When VMoRh3 [C2/c] is calculated with r2SCAN meta-GGA, the interband part of Im ε(ω) at a photon energy of 0.5 eV is 102, the interband part of Im ε(ω) at a photon energy of 0.75 eV is 51, the interband part of Im ε(ω) at a photon energy of 1 eV is 44, the interband part of Im ε(ω) at a photon energy of 1.25 eV is 46, the interband part of Im ε(ω) at a photon energy of 1.5 eV is 49 and the interband part of Im ε(ω) at a photon energy of 2 eV is 49.
When the ZrAl3(001)/RuO2(110) interface is calculated with r2SCAN+rVV10, the interfacial work of separation is 3.67 J/m^2, the shortest distance across the interface is 1.74 Å and the work function of ZrAl3 minus that of RuO2 is -1.27 eV.
When Li4MnS8Sc3 [R-3m, #166] is calculated with r2SCAN meta-GGA, the magnetic moment on the manganese atom is 3.86 Bohr magnetons.
In experiments on unstrained Al4C4Si (hexagonal wurtzite-type Al4C4Si, P63mc), the smallest direct gap is 3.2 eV (phase modulated spectroscopic ellipsometry). We ran HSE06 hybrid DFT on alpha-Al4C4Si (ε = +2.25% along [11-20], all other strain components zero) and found that its calculated minimum direct energy gap is 2.669 eV.
When CsPH2Cl8 [P-1] is calculated with r2SCAN + spin-orbit coupling, the r2SCAN+SOC band gap is 2.37 eV.
When BiCoTeO6 [P-31c] is calculated with r2SCAN+U, the enthalpy of formation is -1.31 eV atom⁻¹.
When K2ZrTe3O12 [R-3m] is calculated with r2SCAN meta-GGA, the enthalpy of formation is -1.74 eV atom⁻¹.
We ran r2SCAN meta-GGA on Mg2NiPd [Fm-3m, #225] (lattice fixed to that of Mg2NiCu) and found that its spin polarization ratio near the Fermi energy is 0.00 % and its largest on-site spin moment is 0.228 Bohr magnetons.
We ran r2SCAN+rVV10 with HSE06 band edges on the hexagonal MoS2(0001)/SrCaGe(001) heterojunction and found that its ΔE_v (MoS2 relative to SrCaGe) is -0.99 eV and its ΔE_c (MoS2 relative to SrCaGe) is -0.40 eV.
When Au2Ga4Zr3 [C2/m, #12] is calculated with r2SCAN meta-GGA, the resistivity–mean free path product along the worst axis is 23.4 ×10⁻¹⁶ Ω m².
When CuSi2Y [P21/m, #11] is calculated with r2SCAN meta-GGA, the Drude plasma frequency is 2.97 eV, the root-mean-square Fermi velocity is 5.98 ×10⁵ m/s, the interconnect figure of merit ρλ is 35.9 ×10⁻¹⁶ Ω m², the ħω_p,min is 2.26 eV, the ħω_p (max) is 3.51 eV and the electrical resistivity times electron mean free path (ρ·λ) for transport along the best axis is 26.7 ×10⁻¹⁶ Ω m².
When LiSSn [C2/m, #12] is calculated with r2SCAN meta-GGA, the bulk modulus B is 35 GPa.
When BaN2Ta [Cmce, #64] is calculated with r2SCAN shifted to the HSE06 gap, the calculated absorption onset energy minus bandgap is 0.17 eV, the lowest photon energy with direct absorption coefficient α_dir ≥ 10 μm⁻¹ is 0.75 eV and the ideal solar cell efficiency for a 0.5 μm thick absorber with direct absorption only is 9.3 %.
We ran r2SCAN meta-GGA on the (110) InSn2V9 surface [P4/mmm, #123] and found that its surface energy γ is 1.61 J/m^2.
When the IrGe(001)/Cu(100) interface is calculated with r2SCAN+rVV10, the interfacial work of separation is 2.79 J/m^2, the shortest distance across the interface is 2.25 Å and the work function of IrGe minus that of Cu is 0.06 eV.
We ran r2SCAN+rVV10 on CdGd2Se4 [Fd-3m, #227] and found that its volume per atom is 29.1 Å^3/atom.